Measurements on CsAuI4O12 (P-1, Z = 2, 293 K, diffraction) yield a unit cell volume of 613.3 Å³. By experiment, one obtains for Cs3Ru2Cl9 (P63/mmc, Z = 2, diffraction) a unit cell volume of 792.8 Å³. Measurements on Mg2Si (β, cubic, Fm-3m, 12 atoms per cell, precipitate phase in Al-Mg-Si alloys) yield a unit cell volume of 256.2 Å³. Measurements on Cr3Ga4 (C2/m, Z = 6, diffraction) yield a unit cell volume of 610.4 Å³. By experiment, one obtains for CaMg2Bi2 (CaAl2Si2 type, trigonal, P-3m1, 5 atoms per cell, 300 K, neutron powder diffraction) a unit cell volume of 148.9 Å³. By experiment, one obtains for Gd2Si2O7 (P-1, 44 atoms per cell, diffraction) a unit cell volume of 540.7 Å³. By experiment, one obtains for UCu5 (AuBe5 type, F-43m, Z = 4) a unit cell volume of 348.6 Å³. By experiment, one obtains for Ag2SnHgSe4 (Pmn21, 16 atoms per cell, diffraction) a unit cell volume of 434.1 Å³. By experiment, one obtains for CrBr3 (R-3, hexagonal axes, Z = 6, diffraction) a unit cell volume of 617.7 Å³. By experiment, one obtains for USi2 (I41/amd, Z = 4, diffraction) a unit cell volume of 217.7 Å³. Measurements on CaCu3(GeO3)4 (Im-3, Z = 2) yield a unit cell volume of 373.6 Å³. Measurements on As (A7 (arsenic type), R-3m, R-3m, hexagonal axes, 6 atoms per cell) yield a unit cell volume of 127.9 Å³. By experiment, one obtains for Ru2FeSn (Heusler, Fm-3m, Z = 4, 298 K) a unit cell volume of 238.3 Å³. By experiment, one obtains for CsPrS2O8 (Pnna, 48 atoms per cell, diffraction) a unit cell volume of 731 Å³. Measurements on Ni3Ga7 (Im-3m, 40 atoms per cell, single crystal, single-crystal X-ray diffraction) yield a unit cell volume of 598.8 Å³. By experiment, one obtains for ZnCr2O4 (cubic spinel, Fd-3m, Z = 8, 59.3 K, synchrotron X-ray powder diffraction) a unit cell volume of 576.3 Å³. By experiment, one obtains for N2H8CuC4O4 (P21/c, Z = 4, 298 K, diffraction) a unit cell volume of 640.3 Å³. Measurements on BaCu2Se2 (Pnma, Z = 4, diffraction) yield a unit cell volume of 435.7 Å³. By experiment, one obtains for C12H16AgBF4N4O2 (P-4, Z = 1, 293 K, diffraction) a unit cell volume of 459.3 Å³. Measurements on YbInAu2 (Fm-3m, Z = 4, diffraction) yield a unit cell volume of 322.8 Å³. Measurements on ScSe (Fm-3m, 8 atoms per cell, diffraction) yield a unit cell volume of 160.7 Å³. Measurements on NiS (NiAs type, P63/mmc, 4 atoms per cell, high-temperature form) yield a unit cell volume of 54.41 Å³. By experiment, one obtains for Y3Fe5O12 (garnet, Ia-3d, Z = 8, 1173 K) a unit cell volume of 1948 Å³. By experiment, one obtains for YCuSi (P63/mmc, Z = 2, diffraction) a unit cell volume of 110.9 Å³. By experiment, one obtains for TiCr2 (hexagonal, high-temperature form, P63/mmc, Z = 4) a unit cell volume of 164.8 Å³. By experiment, one obtains for LiCeP4O12 (C2/c, 72 atoms per cell, 298 K, diffraction) a unit cell volume of 927.9 Å³. By experiment, one obtains for C10H8CdCl2N2 (Pban, 46 atoms per cell, 120 K, diffraction) a unit cell volume of 537.6 Å³. Measurements on CrPbO4 (Pnma, Z = 4, diffraction) yield a unit cell volume of 345.6 Å³. Measurements on Mn2P (P-62m, 9 atoms per cell, diffraction) yield a unit cell volume of 110.4 Å³. Measurements on Na5NiSO2 (P4/mmm, Z = 1, diffraction) yield a unit cell volume of 170.9 Å³. By experiment, one obtains for LaRu2Ge2 (CeAl2Ga2 type, I4/mmm, Z = 2) a unit cell volume of 186.3 Å³. Measurements on V3As2 (P4/m, 20 atoms per cell, single crystal, X-ray diffraction) yield a unit cell volume of 295.6 Å³.